Within r2SCAN meta-GGA, ScAgBi₂ (P4/mmm) is found to have an absorption of a small sphere in water (400 to 700 nm) of 17 μm²/μm³ and an absorption of a small sphere in water (700 to 1350 nm) of 4.8 μm²/μm³.
Within r2SCAN meta-GGA, Cu₂B₂Se₃S (C2) is found to have an elastic constant (C44) of 72.3 GPa, an elastic constant (C55) of 47.3 GPa, an elastic constant (C66) of 78.8 GPa, an elastic constant (C15) of -18.9 GPa, an elastic constant (C25) of 3.7 GPa and an elastic constant (C35) of 12.8 GPa.
Within r2SCAN meta-GGA, ScIrPtZn (Pmmm) is found to have a width of hyperbolic range of 0.00 eV and a mean interband ε2 from 800 to 2500 nm of 34.
Sr₆ScGa(BO₃)₆ (R3̄) was studied in r2SCAN meta-GGA, where its mean Bader basin volume (Sr) equals 16.1 Å³, its mean Bader basin volume (Sc) equals 8.4 Å³, its mean Bader basin volume (Ga) equals 6.8 Å³, its mean Bader basin volume (B) equals 1.5 Å³ and its mean Bader basin volume (O) equals 14.4 Å³.
Within r²SCAN+rVV10 with HSE06 band edges, cubic zinc gallate (100)/hexagonal indium nitride (112̄0) is found to have a valence offset (film less substrate) of -2.29 eV and a conduction offset (film less substrate) of 1.45 eV.
K4CdGa12Sb6P4 (I-43m) (temperature: 300) was studied in Boltzmann equation in r²SCAN, where its mean width of the phonons, as a share of their frequency, at 300 K by the Boltzmann equation in r2SCAN equals 1.17 %.
ZrTi₂Ni₃PdAs₄ (Pm) was studied in r2SCAN meta-GGA, where its electrons per atom (filled shells, Zr 4d) equals 3.1, its band centre from the Fermi level (filled shells, Zr 4d) equals -3.18 eV, its electrons per atom (filled shells, Ti 3d) equals 3.0, its band centre from the Fermi level (filled shells, Ti 3d) equals -2.34 eV, its electrons per atom (filled shells, Ni 3d) equals 8.9 and its band centre from the Fermi level (filled shells, Ni 3d) equals -2.31 eV.
Y₅AgSn₃ (P6₃/mcm) was studied in r2SCAN meta-GGA, where its net moment equals 0.17 μB per atom.
hafnium disulfate (Hf(SO₄)₂) (Pnma) was studied in r2SCAN meta-GGA, where its bulk over shear modulus equals 1.93, its longitudinal sound speed equals 5.54 km/s, its transverse sound speed equals 3.07 km/s, its mean sound speed equals 3.42 km/s, its Debye temperature equals 449 K and its minimum lattice thermal conductivity equals 1.3 W/(m K).
kesterite-type CZGeSe was studied in r2SCAN meta-GGA, where its theoretical band gap equals 0.31 eV. Experiment gives it a band gap of 1.38 eV (powder, diffuse reflectance).
Ba₂Pb (Pnma) was studied in r2SCAN meta-GGA, where its bulk modulus equals 20 GPa.
Ba2LaBiO6 (C2/m) (-3% uniaxial strain along [010]) was studied in HSE12, where its lowest optical phonon at the zone centre (negative if imaginary) equals 32.66 cm⁻¹.
Rb₂Y₃BO₄N₂ (R3̄m) was studied in PBEsol ΔSCF, scaled to measurement, where its estimated energy of Ce³⁺'s lowest 4f-5d absorption equals 2.32 eV.
Within DFT (PBEsol), Au₂Sn₃Pb (P4̄m2) is found to have an energy relative to the Pn-3m order of -4.886 meV/atom.
Rb₃La₃NpO₈ (R3̄m) was studied in r2SCAN meta-GGA, where its energy of formation equals -2.97 eV per atom.
Within the RPA on formation and cohesion (on r²SCAN's orbitals), tetragonal potassium azide is found to have a formation energy by the RPA of -0.02 eV per atom. When it is measured, the formation enthalpy is -1.7 kJ/mol (298 K, tabulated standard enthalpy of formation).
Within r²SCAN+U, BaCo(PO4)2 (R-3) is found to have a highest phonon frequency of 1110 cm-1, a mean phonon frequency of 477 cm-1, a Debye temperature of the mean phonon frequency of 916 K, a widest phonon gap of 263 cm-1, a zero point energy of 88.8 meV/atom and an isochoric specific heat at 298 K of 0.510 J/(g K).
Within TASK, bismuth orthoniobate (BiNbO₄) (C2/c) (remark: doubtful) is found to have a hole mass (harmonic mean over directions) of 0.789 m_e.
Within r2SCAN meta-GGA, CuInSn (C2/m) is found to have a states at the Fermi level of 0.37 per eV per atom.
C₁₀H₄Br₄N₂ (P1̄) was studied in r²SCAN+rVV10, where its elastic constant (C44) equals 4.7 GPa, its elastic constant (C55) equals 4.4 GPa, its elastic constant (C66) equals 9.4 GPa, its elastic constant (C14) equals -1.9 GPa, its elastic constant (C15) equals -1.2 GPa and its elastic constant (C16) equals 6.0 GPa.
N-type carriers in Li₂MgSi (P4̄3m) was studied in HSE06+SOC, where its Seebeck coefficient at 900 K (doping 1e+18 per cm³) equals 85 μV/K, its Seebeck coefficient at 900 K (doping 1e+19 per cm³) equals -84 μV/K, its Seebeck coefficient at 900 K (doping 1e+20 per cm³) equals -235 μV/K and its Seebeck coefficient at 900 K (doping 1e+21 per cm³) equals -91 μV/K.
Within DFT (PBEsol), ScPt₆Ga (P4/mmm) is found to have an energy of formation of -0.77 eV per atom.
BaIn₂Sb (P4mm) was studied in DFT (PBEsol), where its density of states within about 0.2 eV of the Fermi level equals 0.288 states/eV per atom, its mean Fermi velocity equals 5.719 10⁵ m/s, its shear modulus (Hill average) equals 19.70 GPa, its Young's modulus (Hill average) equals 49.19 GPa, its elastic constant C11 equals 59.93 GPa and its elastic constant C12 equals 22.38 GPa.
HfTiMnFe (F4̄3m) was studied in r2SCAN meta-GGA, where its states at the Fermi level equals 0.93 per eV per atom.
Mg₃PdAu₂ (P4/mmm) was studied in r2SCAN meta-GGA, where its shear modulus equals 36.2 GPa, its Young's modulus equals 96.4 GPa, its Poisson ratio equals 0.33, its density equals 9.39 g/cm³, its hydrostatic bulk modulus equals 96.4 GPa and its universal anisotropy index equals 2.0.
Within r2SCAN meta-GGA, Ca₂Ag₄In₅ (Immm) is found to have a nearest neighbours (Ag–In) of 2.77 Å and a nearest neighbours (Ca–Ag) of 3.06 Å.
Li₄SiGeS₆ (Cm) ((001) plane strained biaxially by +3%) was studied in rSCAN, where its theoretical band gap equals 1.68 eV.
Within r2SCAN meta-GGA, CaIn (Cmmm) is found to have a nearest neighbours (In–In) of 3.13 Å and a nearest neighbours (Ca–In) of 3.33 Å.
CaMgMo2N4 (P-3m1) was studied in r2SCAN meta-GGA, where its net moment equals 0.00 μB per atom.
Within r2SCAN meta-GGA, LiYbO2 (I41/amd) is found to have a field gradient Vzz (Li) of 0.23 ×10²¹ V/m², a field gradient's asymmetry (Li) of 0.55, a quadrupole coupling size (Li) of 0.220 MHz, a highest NQR line (Li) of 0.115 MHz, a field gradient Vzz (O) of -2.10 ×10²¹ V/m² and a field gradient's asymmetry (O) of 0.35.
MnPaSe₃ (Cmcm) was studied in r2SCAN meta-GGA, where its electrons per atom (filled shells, Mn 3d) equals 5.3, its band centre from the valence band top (filled shells, Mn 3d) equals -3.81 eV, its electrons per atom (filled shells, Pa 6d) equals 2.5, its electrons per atom (filled shells, Pa 5f) equals 1.8, its band centre from the valence band top (filled shells, Pa 5f) equals -1.42 eV and its electrons per atom (filled shells, Se 4p) equals 4.6.
CaCo₂Si₂N (I4/mmm) was studied in r2SCAN meta-GGA, where its electrons per atom (filled shells, Co 3d) equals 8.1, its band centre from the Fermi level (filled shells, Co 3d) equals -1.96 eV, its electrons per atom (filled shells, Si 3p) equals 2.6, its band centre from the Fermi level (filled shells, Si 3p) equals -4.15 eV, its electrons per atom (filled shells, N 2p) equals 4.6 and its band centre from the Fermi level (filled shells, N 2p) equals -5.02 eV.